Calculated properties

In the lab, MoO2F2 (phase not stated) shows a density of 3.494 g/cm³ (298 K). We ran r2SCAN+rVV10 on MoO2F2 in Cmcm and found that its E above hull is 0.0 meV per atom, its crystal binding energy relative to isolated atoms is 5.14 eV/atom and its ρ is 4.37 g cm⁻³.
When Ca2Cu3Sn in R-3m is calculated with vdW-DF3-opt1, the density of states within about 0.2 eV of the Fermi energy is 0.464 states/eV per atom.
Measurements on CsBr (Pm-3m) find a longitudinal speed of sound of 2.464 km/s (CsCl structure, polycrystal, derived from elastic constants and density, VRH average), a transverse speed of sound of 1.393 km/s (CsCl structure, polycrystal, derived from elastic constants and density, VRH average) and a Debye temperature of 145 K (single crystal, calorimetric, specific heat at 1.7-20 K). We ran r2SCAN+rVV10 on CsCl-type cesium bromide in Pm-3m and found that its bulk/shear modulus ratio is 1.62, its compressional wave velocity is 2.69 km/s, its transverse elastic wave velocity v_t is 1.56 km/s, its v_m is 1.73 km/s, its Debye temperature is 153 K and its κ_ph,min is 0.28 W m-1 K-1.
When Ca32MoN32Ti7 in P1 is calculated with DFT (PBEsol) (remark: the magnetic order is undecided), the largest local moment is 0.13 μ_B, the saturation magnetisation μ_0M_s is 0.02 T and the absolute value of the spin polarization at E_F is 28 %.
We ran DFT (r2SCAN) on a neutral N vacancy defect in AgMn3N in P-4m2 (relative to the pure elements, supercell of 30 atoms) and found that its E_form is 1.7 eV.
When Au4InSb3 in Cmmm is calculated with DFT (r2SCAN), the minimum gold–indium bond distance d_min is 2.84 Å and the minimum gold–antimony bond distance d_min is 2.84 Å.
We ran r2SCAN+rVV10 on Cl2Se2Y in C2/m and found that its n(Y 4d) per atom summed over filled states is 1.7, its n(Se 4p) per atom summed over filled states is 4.2, its Se 4p-band center vs. VBM (occupied states) is -2.62 eV, its n(Cl 3p) per atom summed over filled states is 5.4 and its Cl 3p-band center vs. VBM (occupied states) is -2.75 eV.
When K2CoF4 in C2/m is calculated with r2SCAN+U, the average on-site force constant of K is 43 N/m, the average on-site force constant of Co is 229 N/m and the average on-site force constant of F is 81 N/m.
We ran TM on CdPt2Sc in Fm-3m and found that its density of states within about 0.2 eV of the Fermi energy is 0.473 states/eV per atom and its mean Fermi speed is 7.493 10⁵ m/s.
When F7LaZr in P21 is calculated with DFT (r2SCAN), the average volume per atom is 17 Å³/atom.
We ran DFT (LDA) on CdO7Si2Zr in C2 (-1.5% [100] uniaxial strain) and found that its electron effective mass m* is 0.55 m₀.
We ran r2SCAN+rVV10 on SiC(10−10) (4H structure) with a Tl(0001) overlayer and found that its interface spacing is 1.98 Å.
We ran DFT (r2SCAN) on the (211) surface of PdSe in P42/m and found that its specific surface energy is 0.8 J/m2.
When LaRh2GaSi in I4mm is calculated with DFT (r2SCAN), the electric field gradient (EFG) V_zz at lanthanum nuclei is -12.1 ×10²¹ V/m², the asymmetry parameter of the electric field gradient at La is 0.00, the magnitude of e²qQ/h at the La site is 60.1 MHz, the highest La NQR frequency is 12.9 MHz, the electric field gradient (EFG) V_zz at rhodium nuclei is 0.50 ×10²¹ V/m² and the asymmetry parameter of the electric field gradient at Rh is 0.05.
We ran DFT (r2SCAN) on Heusler Ni2ScSn in Fm-3m and found that its avg. Bader charge (Sc) is 1.51 e, its avg. Bader charge (Ni) is -0.67 e and its avg. Bader charge (Sn) is -0.17 e.
When Nb2TaTi in P4/mmm is calculated with DFT (r2SCAN), the magnitude of the Ti spin magnetic moment with spin-orbit coupling is 0.87 μ_B.